First-principles data

r²SCAN gives PdCo3Sb12 [R-3, #148] a distance between the nearest cobalt and antimony atoms of 2.51 Å and a distance between the nearest palladium and antimony atoms of 2.66 Å. GGA-PBEsol gives LaPt2PdSi2 [P-3m1] a lowest zone-center optical phonon frequency (negative if imaginary) of 90.69 1/cm, a phonon contribution to the basal-plane electrical resistivity at 300 K of 12.22 μΩ cm, a phonon-induced electrical resistivity in the c direction at 300 K of 144.5 μΩ cm, an electron-phonon coupling parameter of 0.459 and an electron mean free path (EMFP) at 300 K of 12.51 nm. r²SCAN predicts that AlSc4N3 [P63/mmc, #194] has an atomic volume of 13.8 Å³/atom. r²SCAN predicts that Mo3CoMgLiN6 [P-6c2, #188] has an atomic volume of 9.5 Å³/atom. HSE06 predicts that n-type carriers in Al3Ba3P5 [R-3c, #167] has a thermoelectric power at 300 K and a carrier density of 1e+18 cm⁻³ of -608 μV K⁻¹, a thermoelectric power at 300 K and a carrier density of 1e+19 cm⁻³ of -410 μV K⁻¹, a thermoelectric power at 300 K and a carrier density of 1e+20 cm⁻³ of -214 μV K⁻¹ and a thermoelectric power at 300 K and a carrier density of 1e+21 cm⁻³ of -39 μV K⁻¹. r²SCAN gives Ga7Zn2Mg2 [C2/m, #12] a width of the photon-energy range with hyperbolic dispersion of 0.00 eV and an average imaginary part of the interband relative permittivity (800–2500 nm) of 96. r²SCAN predicts that substitutional P on the Si site (site 5 of 6) in SnGe3Si3 [Cm, #8] (sublattice concentration 1/18) has a cell length a of 7.003 Å, a cell length b of 4.038 Å, a cell parameter along the c axis of 23.07 Å, a ⟨dNN⟩ (dopant site, 4-fold coordination) of 2.454 Å and a change in average atomic volume of 0.251 %. r²SCAN predicts that CuSr2O4 [I4/mmm, #139] has a theoretical electronic band gap of 0.00 eV. r²SCAN gives Ga2Ni4V3 [P-3m1, #164] a shear modulus of elasticity of 54.7 GPa, an elastic modulus of 150 GPa, a lateral contraction ratio ν of 0.37, a density ρ of 8.07 g/cm³, a bulk modulus B of 197 GPa and a universal anisotropy index A^U of 8.7. r²SCAN gives RuCa2Si2 [C2/m, #12] an ε′(633 nm) of 3.1 and an ε″(633 nm) of 13. r²SCAN predicts that Tl3YB2O6 [P-3m1, #164] has a distance between the nearest boron and oxygen atoms of 1.38 Å, a distance between the nearest yttrium and oxygen atoms of 2.25 Å and a distance between the nearest thallium and oxygen atoms of 2.85 Å. Boltzmann equation in r²SCAN gives cubic La2O3 [Ia-3] (temperature: 600) an isotropic average of the lattice thermal conductivity at 600 K at the r2SCAN level of 3.42 W/(m K), a minimum over directions of the lattice thermal conductivity κl at 600 K from r2SCAN Boltzmann transport of 3.42 W/(m K), a lattice thermal conductivity anisotropy ratio κ_max/κ_min at 600 K (BTE, r2SCAN) of 1.00, a mean fractional phonon linewidth at T = 600 K from r²SCAN Boltzmann transport calculations of 5.14 % and a Wigner coherence term as a fraction of the total lattice thermal conductivity at 600 K (r2SCAN, Boltzmann transport) of 22.78 %. vdW-DF2 predicts that CaCl2-type CaBr2 [Pnnm, #58] has an atomic volume of 34.5 Å³/atom. Experiment gives CaBr2 (Pnnm) a volume of 32.74 Å³/atom (diffraction). MACE-MPA-0 (machine-learned potential) gives AgTi2 [I4/mmm, #139] (+2% [100] uniaxial strain, lateral dimensions fixed) (remark: without LO-TO splitting) a top zone-centre optical mode of 276 1/cm. r²SCAN predicts that Y8Ge5Bi [I-4, #82] has a DOS at the Fermi level of 0.50 per eV per atom. r²SCAN gives Nb3Fe5B2 [P4/mbm] an atomic volume of 11.5 Å³/atom. r²SCAN+rVV10 gives Fm-3m YN(100) on Fd-3m Si(100) an interface separation energy of 1.36 J/m^2, a d_min (film–substrate) of 1.82 Å and an interface dipole barrier of -2.30 eV. r²SCAN predicts that Mn3Fe13 [Amm2] has a ΔHf of 0.08 eV/atom. rVV10 gives ZnSnTe2 [P3m1, #156] (remark: doubtful: the gap is so narrow that the bands may be crossed or inverted) a theoretical direct band gap of 0.036 eV. r²SCAN+rVV10 predicts that the (11-20) surface plane of Ag3Co4Ir [P3m1, #156] (t_film = 4.0 Å) (remark: doubtful) has a spin polarization around the Fermi energy of -34.85 %. r²SCAN gives Zr12Co5Bi [Immm] a number of 4d electrons per zirconium atom in filled states of 3.1, a band center ε_4d − EF of occupied Zr states of -1.85 eV, a number of 3d electrons per cobalt atom in filled states of 7.8, a band center ε_3d − EF of occupied Co states of -2.19 eV, a number of 6s electrons per bismuth atom in filled states of 1.6 and a band center ε_6s − EF of occupied Bi states of -11.95 eV. r²SCAN shifted to the HSE06 gap gives ScLiSi2O6 [C2/c, #15] an absorption threshold for vertical transitions at α = 1 μm⁻¹ of 7.21 eV, a theoretical E_onset − Eg of 0.13 eV, an absorption threshold for vertical transitions at α = 10 μm⁻¹ of 7.39 eV, an α at 589 nm (direct transitions only) of 0.00 per μm and a photovoltaic efficiency limit of a 0.5 μm film from direct optical transitions of 0.0 %. r²SCAN gives HfNbZn6 [P4/mmm] a number of 5d electrons per hafnium atom in filled states of 4.1, a band center ε_5d − EF of occupied Hf states of -1.79 eV, a number of 4d electrons per niobium atom in filled states of 5.3, a band center ε_4d − EF of occupied Nb states of -1.61 eV, a number of 3d electrons per zinc atom in filled states of 9.9 and a band center ε_3d − EF of occupied Zn states of -7.11 eV. r²SCAN predicts that Ca6Ni2Bi [Immm] has a DOS at the Fermi level (SOC included) of 0.50 per eV per atom. r²SCAN gives ordered Mo3Ge0.5Si0.5 [Pm-3, #200] a DOS at the Fermi level of 0.45 per eV per atom. r²SCAN gives TlGaCr2O8 [P-3m1] an atomic volume of 15.6 Å³/atom. HSE06 with spin–orbit coupling predicts that n-type carriers in spinel In2ZnS4 has a maximum S²σ/τ at 300 K of 6.8 ×10¹⁰ W/(m K² s), a maximum S²σ/τ at 600 K of 23 ×10¹⁰ W/(m K² s) and a maximum S²σ/τ at 900 K of 45 ×10¹⁰ W/(m K² s). r²SCAN predicts that the (10-14) surface plane of Mo4Ti3C7 [R-3m, #166] has a specific surface energy of 3.07 J/m^2. r²SCAN predicts that PbLi4O4 [Cmcm, #63] has an atomic volume of 10.9 Å³/atom. In experiments on it, the volume is 10.99 Å³/atom (diffraction). r²SCAN predicts that AuAgZr6 [Pm-3, #200] has a Zr 4d contribution to N(EF) in states per eV per Zr atom of 1.29, an Ag 4d contribution to N(EF) in states per eV per Ag atom of 0.12 and an Au 5d contribution to N(EF) in states per eV per Au atom of 0.14. r²SCAN+U gives IrMnCuO6 [C2/c, #15] a b-axis hole mass mh,b of 2.1 m₀, a hole mass along an axis tilted 6° from [10−1] of 2.5 m₀ and a hole effective mass at 23° from the a* axis of 4.4 m₀. r²SCAN+U+rVV10 gives MoF5 [C2/m] a θCW of -65 K.